Q: What does r²SCAN give for trippkeite copper(II) metaarsenite (remark: the magnetic order is undecided)?
A: The largest site-resolved magnetic moment is 0.69 Bohr magnetons and the volume magnetization μ0M is 0.11 T.
Experiment gives it a net moment of 0.15 μB/atom (at 1.85 K, by SQUID magnetometry, on randomly oriented crystals).

Q: What does GGA-PBEsol give for AlBPSb (space group P3m1) (at 6 GPa) (remark: doubtful)?
A: The electron band mass is 0.26 m_e.

Q: What does r2SCAN+rVV10 give for Janus SnSeS (space group P3m1)?
A: The mass per unit volume is 5.15 g/cm³, the energy above the convex hull of competing phases is 14 meV per atom and the cohesive energy (E_coh) is 3.55 eV/atom.

Task: estimate the r²SCAN result for Cu2RhIr (space group P3m1).
Answer: bulk elastic modulus 230 GPa

Q: What does r²SCAN give for LiCs2H3 (space group P4/mmm)?
A: The magnetic moment per atom is 0.00 μB per atom.

Task: estimate the PBE+D3(BJ) result for an ultrathin sheet of Sb2Se2Te (bilayer, 180° twist, Se on top of Sb).
Answer: adhesion energy between the two layers 0.415 J/m2

Q: What does GGA-PBE give for a Zn-on-Cu substitution (Zn_Cu) in CuBa2O2Cl (space group R-3m) (1 in every 4 substituted)?
A: The net magnetic moment of the simulation cell (spin only) is 0.984 Bohr magnetons and the largest single-site spin moment (m_max) is 0.252 Bohr magnetons.

Q: What does r2SCAN+rVV10 give for ZrSr2Cl8 (space group C2/c)?
A: The mass per unit volume is 2.85 g/cm³ and the cohesive energy (E_coh) is 4.39 eV/atom.